{"formula": "selenium (Se)", "sg": "P3221", "xc": "r²SCAN+rVV10", "ratio of bulk modulus to shear modulus": 1.95, "P-wave velocity VP [km s⁻¹]": 2.47, "transverse wave speed cT [km s⁻¹]": 1.36, "average sound speed v_avg [km s⁻¹]": 1.52, "θD [K]": 148, "amorphous limit of the lattice thermal conductivity [W/m·K]": 0.31, "observed": "Se (amorphous): longitudinal speed of sound = 1.84 km/s (290 K), transverse speed of sound = 0.96 km/s (290 K); Se (hexagonal, P3121): Debye temperature = 150 K (determined at low temperature)"}
{"formula": "B2Be2CoO6", "sg": "R-3", "xc": "r²SCAN+U+rVV10", "remark": "the magnetic order is undecided", "magnetic moment per atom [μB per atom]": 0.27}
{"formula": "C4H6DyFO6", "sg": "C2/m", "case": "(001) facet, outermost layer a half-occupied layer of F, subsurface 2 H", "xc": "r²SCAN+rVV10", "remark": "4f levels left out", "mean in-plane tensile surface stress [N/m]": 0.5}
{"formula": "PtSe2Br2", "sg": "C2/m", "xc": "r²SCAN+rVV10", "per-atom electron population of the occupied Pt(5d) states": 8.4, "mean energy of the filled platinum 5d states measured from the valence band edge [eV]": -4.07, "per-atom electron population of the occupied Se(4p) states": 4.0, "mean energy of the filled selenium 4p states measured from the valence band edge [eV]": -3.87, "per-atom electron population of the occupied Br(4p) states": 5.3, "mean energy of the filled bromine 4p states measured from the valence band edge [eV]": -2.20}
{"formula": "W4Cr3", "sg": "I4/mmm", "xc": "DFT-r2SCAN", "density of states at the Fermi level [per eV per atom]": 0.36}
{"formula": "Nb3Sb", "sg": "Pm-3n", "xc": "DFT-r2SCAN", "imaginary part of the interband dielectric function at 0.5 eV": 92, "imaginary part of the interband dielectric function at 0.75 eV": 57, "imaginary part of the interband dielectric function at 1 eV": 42, "imaginary part of the interband dielectric function at 1.25 eV": 39, "imaginary part of the interband dielectric function at 1.5 eV": 40, "imaginary part of the interband dielectric function at 2 eV": 27}
{"formula": "WReS4", "sg": "Pmmn", "case": "sheet, 2 layers", "xc": "r²SCAN+rVV10", "workfunction [eV]": 4.43}
{"formula": "BaGaAsO", "sg": "P63mc", "case": "at 600 K", "xc": "DFT-r2SCAN", "median mean free path (MFP) of heat-conducting phonons [nm]": 12, "median speed of heat-carrying phonons [km s⁻¹]": 2.0, "median lifetime of heat-carrying phonons [ps]": 6.1}
{"formula": "HfPbS3", "sg": "Pnma", "case": "T/K = 600", "xc": "r²SCAN+rVV10", "50% thermal conductivity accumulation frequency [1/cm]": 31, "90% thermal conductivity accumulation frequency [1/cm]": 127}
{"formula": "NbNiTe5", "sg": "Cmcm", "case": "freestanding sheet, 2 monolayers", "xc": "rev-vdW-DF2", "remark": "doubtful", "DOS near EF (about ±0.2 eV) [states/eV per atom]": 0.281}
{"formula": "Ho3PrS6", "sg": "P21/m", "case": "H interstitial (H_i)", "xc": "DD-RSH-CAM", "remark": "4f levels left out", "transition level (−1/+1) above Ev [eV]": 1.61, "transition level (−1/+1) below Ec [eV]": 0.48}
{"formula": "α-gallium nitride", "case": "W interstitial (W_i)", "xc": "r²SCAN with HSE06 band edges", "remark": "further charges may be stable", "transition level (+4/+5) above Ev [eV]": 0.29, "transition level (+4/+5) below Ec [eV]": 2.91, "transition level (+3/+4) above Ev [eV]": 1.29, "transition level (+3/+4) below Ec [eV]": 1.91, "triple donor level (+2/+3) above Ev [eV]": 1.49, "triple donor level (+2/+3) below Ec [eV]": 1.71}
{"formula": "Bi3InSe8Sn2", "sg": "C2/m", "case": "Li substituting for Sn (Li_Sn), defect formation energy minimized over growth conditions", "xc": "r²SCAN+rVV10 with HSE06 band edges", "formation energy with the Fermi level at midgap [eV]": 0.96}
{"formula": "PbS6SnSr4", "sg": "C2/m", "xc": "DFT-PBEsol", "remark": "doubtful", "harmonic average of the effective mass of holes over crystal directions [m_0]": 0.397}
{"formula": "F8Sc2Zn", "sg": "C2/m", "xc": "DFT-r2SCAN", "static dielectric constant κ": 8.8}
{"formula": "MoMnIrGe", "sg": "F-43m", "case": "+1% uniaxial strain along [001]", "xc": "DFT-r2SCAN", "remark": "doubtful", "magnetic moment per atom [μB per atom]": 0.52}
{"formula": "Cu2HfSTe2", "sg": "C2/m", "case": "F substituting for Te (F_Te), lattice site 4i, frac. coords [0.07, 0, 0.79]", "xc": "r²SCAN with HSE06 band edges", "donor level (0/+1) above Ev [eV]": 0.38, "donor level (0/+1) below Ec [eV]": 0.03}
{"formula": "AsNa2PZn2", "sg": "P-4m2", "xc": "SCAN0", "calculated energy band gap [eV]": 1.97}
{"formula": "rubidium hexafluororuthenate(V) (RbRuF6)", "sg": "R-3m", "xc": "DFT-r2SCAN", "remark": "has imaginary modes; without LO-TO splitting", "highest optical phonon frequency at Γ [1/cm]": 654}
{"formula": "BiO6Re2", "sg": "C2/c", "xc": "DFT-r2SCAN", "imaginary part of the interband dielectric function at 3 eV": 4.1, "imaginary part of the interband dielectric function at 5 eV": 5.2}
{"formula": "LiMnNaS2", "sg": "P1", "case": "neutral Li-on-Na antisite (Li_Na), calculated in a cell of 30 atoms", "xc": "PBEsol+DMFT", "largest local d moment surviving at long times in the paramagnet [μ_B]": 4.758, "max. instantaneous d moment [μ_B]": 4.783}
{"formula": "sphalerite zinc selenide", "xc": "AFQMC", "incompressibility [GPa]": 63, "observed": "bulk modulus = 62.4 GPa"}
{"formula": "cesium dodecachlorododecaborate (Cs2B12Cl12)", "sg": "R-3", "case": "T/K = 300", "xc": "DFT-r2SCAN", "cubic-to-harmonic force ratio in percent at classical thermal displacements": 15}
{"formula": "RbS2Sm", "sg": "R-3m", "xc": "r²SCAN+rVV10", "C11 [GPa]": 91.7, "C12 [GPa]": 25.3, "C13 [GPa]": 27.3, "C33 [GPa]": 78.6, "C44 [GPa]": 28.9, "C14 [GPa]": 11.0}